CuP2O6 (space group C2/c) by DFT-HSE06 -> largest magnitude of the magnetisation integrated over one Cu-centred atomic sphere 0.80 Bohr magnetons
CaLa₂MgO (space group P4/mmm) by r2SCAN+rVV10 -> electric field gradient Vzz at O 0.66 ×10²¹ V/m², oxygen electric field gradient (EFG) asymmetry parameter 0.00, magnitude of CQ(O) 0.411 MHz, position of the highest-frequency peak in the oxygen NQR spectrum 0.123 MHz
Rb₂SrCeBr₈ (space group P2/m) by r2SCAN+rVV10 -> normalized first moment of the occupied Br 4p projected density of states about the VBM -1.35 eV
Ba₂Bi₂O₂S₃ (space group C2/m) by r2SCAN+SOC -> S (undoped, highest-σ direction, 900 K) -478 uV/K, intrinsic Seebeck coefficient along the second most conductive axis at 900 K 975 uV/K, intrinsic thermopower along the third most conductive direction at 900 K 902 uV/K
ZrFe₄Pt (space group F4̄3m) by DFT-r2SCAN -> net magnetization 1.63 μB per atom
Li₃Ca₂NpS₆ (space group C2/m) by DFT-r2SCAN -> atomic volume 20.7 Å^3/atom
InAl₃P₃Sb (space group Pmm2), -1.5% biaxial strain in the (001) plane by DFT-PBEsol -> lowest zone-center optical phonon frequency (negative if imaginary) 59.07 1/cm
Ni₉Sb₂As (space group P4/mmm) by DFT-r2SCAN -> elastic tensor component C11 266 GPa, elastic tensor component C12 151 GPa, elastic tensor component C13 148 GPa, elastic tensor component C33 252 GPa, elastic tensor component C44 72.1 GPa, elastic tensor component C66 66.6 GPa
Nb2PtZn3 (space group P63/mmc) by DFT-r2SCAN -> L* 78, colour parameter a* 3, b* 1, chroma C* 3
Pt₄AuCu (space group P4/mmm), (110) face, 7.8 Å film by DFT (LDA) (remark: doubtful: it includes the strain energy of another functional's geometry) -> surface energy γ 2.42 J/m²
ordered Mg₀.₇₅Hg₀.₂₅O (space group P3m1) by SevenNet-l3i5+D3(BJ) (machine-learned potential) -> lowest zone-center optical phonon frequency (negative if imaginary) 30.12 1/cm
defect chalcopyrite CdGa2Te4 (space group I-4) by DFT-HSE06 -> high-frequency dielectric constant ε∞ 8.23, index of refraction 2.87, linear birefringence 0.024, sub-bandgap reflectance 0.233, electronic polarisability 37.7 Å³ per formula unit [experiment: refractive index = 3 (spectroscopic ellipsometry)]
AsS₂ (space group C2) by r2SCAN+rVV10 -> hole mass along the b-axis 0.45 m_e, a-axis hole mass mh,a 0.50 m_e, effective mass of holes along c* 5.8 m_e
UPd₂Si₂ (space group I4/mmm) by DFT-PBEsol -> atomic volume 16.4 Å^3/atom [experiment: volume = 17.67 Å³/atom (diffraction)]
Mg(BF4)3 (space group P63/m) by DFT-HSE06 -> calculated energy gap for one spin direction 11.40 eV
hexagonal LiBH₄ by DFT-r2SCAN -> magnitude of CQ(B) 0.150 MHz, position of the highest-frequency peak in the boron NQR spectrum 0.075 MHz
CrSiO₃ (space group Fmmm) by r2SCAN+U -> B0 94 GPa
BaSnSiSe₄ (space group P2₁/m) by r2SCAN+SOC -> r2SCAN Eg w/ SOC 2.12 eV
CoPdGa₂ (space group P4/mmm) by DFT-r2SCAN -> Co local moment 1.06 Bohr magnetons, Pd local moment 0.05 Bohr magnetons
K₃Br₂Cl (space group P3̄m1) by r2SCAN+rVV10 -> energy offset between the first and second valence bands 0.00 eV
Au(111) on ZrSiO4(101) (zircon structure) by r2SCAN+rVV10 (remark: this method failed a lab check: a work of adhesion's change between two substrates) -> work of separation (WoS) 0.89 J/m², W_adh (upper limit 2 × metal surface energy) 0.89 J/m², contact angle (CA) 106 deg
K₂NaNiF₆ (space group I4/mmm) by r2SCAN+U shifted to the HSE06 gap -> direct absorption edge (α = 1 μm⁻¹) 3.15 eV, calculated E_onset − Eg 0.33 eV, direct absorption edge (α = 10 μm⁻¹) 4.79 eV, direct contribution to the absorption coefficient at 589 nm 0.00 per μm, theoretical maximum power conversion efficiency of a 0.5 μm thick solar cell from direct absorption 2.9 %
chalcopyrite CuBSe2 (space group I-42d) by DFT-r2SCAN -> hole Fröhlich polaron binding energy 7 meV, electron Fröhlich polaron binding energy 7 meV
Cu₆InSn (space group Pmm2) by DFT-r2SCAN -> ΔHf 0.01 eV per atom
Cu2CdGeTe2S2 (space group Fmm2) by DFT-r2SCAN -> elastic tensor component C44 31.8 GPa, elastic tensor component C55 30.9 GPa, elastic tensor component C66 14.9 GPa
Zn₃InGaO₆ (space group R3m) by DFT-r2SCAN -> average Bader volume of Zn 10.5 Å³, average Bader volume of In 11.8 Å³, average Bader volume of Ga 7.9 Å³, average Bader volume of O 13.0 Å³
As₂Se₂S (space group R3m) by r2SCAN+rVV10 -> electric field gradient Vzz at S -5.31 ×10²¹ V/m², sulfur electric field gradient (EFG) asymmetry parameter 0.00, magnitude of CQ(S) 8.92 MHz, position of the highest-frequency peak in the sulfur NQR spectrum 4.46 MHz
Ni₂Cu (space group Immm) by PBEsol+SOC -> net magnetization 0.29 μB per atom
Sr₃ZnIrO₆ (space group C2/c), 3d5/2 core orbital of strontium by DFT-HSE06 -> binding energy relative to the valence band maximum 130.79 eV
Th4SiBi3 (space group P2/c) by r2SCAN+rVV10 -> net magnetization 0.00 μB per atom
B2P2O7F2 (space group P-3) by DFT-r2SCAN -> ΔHf -2.49 eV per atom
TiNbAs (space group P4/nmm), on the lattice of ScNbAs by DFT-HSE06 -> calculated band gap Eg 0.00 eV